Simulation summary

Calculations on Ca2CuO3 (dicalcium cuprate) [Immm] with harmonic phonons in HSE06 (with PBEsol+U's Born charges) yield a lattice vibrational entropy at 298 K from HSE06 harmonic phonons of 125.4 J/(mol K), a C_V (298 K, harmonic, HSE06) of 123.6 J/(mol K), an ω_upper/ω_lower of the lowest phonon gap (HSE06, 1 if none) of 1.08, an ω_max(Γ) (HSE06, no LO-TO splitting) of 675 cm^-1, a largest imaginary phonon frequency (HSE06, given as negative, 0 if none) of 0 cm^-1 and a lowest ω_opt(Γ) from HSE06 (< 0 if imaginary) of 147 cm^-1. In the lab, Ca2CuO3 (Immm) shows a highest zone-centre phonon of 670 cm⁻¹ (powder, FTIR transmission).

With harmonic phonons in HSE06 (as a correction to r2SCAN's), we obtain for TiSc2O5 [Cmc2_1] a lattice vibrational entropy at 298 K from HSE06 harmonic phonons of 128.8 J/(mol K), a C_V (298 K, harmonic, HSE06) of 147.2 J/(mol K), an ω_upper/ω_lower of the lowest phonon gap (HSE06, 1 if none) of 1, an ω_max(Γ) (HSE06, no LO-TO splitting) of 757 cm^-1, a largest imaginary phonon frequency (HSE06, given as negative, 0 if none) of 0 cm^-1 and a lowest ω_opt(Γ) from HSE06 (< 0 if imaginary) of 116 cm^-1.

Calculations on Lu2Mo4O15 [P21/c] with harmonic phonons in HSE06 (as a correction to r2SCAN's) yield a lattice vibrational entropy at 298 K from HSE06 harmonic phonons of 466 J/(mol K), a C_V (298 K, harmonic, HSE06) of 386 J/(mol K), an ω_upper/ω_lower of the lowest phonon gap (HSE06, 1 if none) of 1.75, an ω_max(Γ) (HSE06, no LO-TO splitting) of 1015 cm^-1, a largest imaginary phonon frequency (HSE06, given as negative, 0 if none) of 0 cm^-1 and a lowest ω_opt(Γ) from HSE06 (< 0 if imaginary) of 58 cm^-1.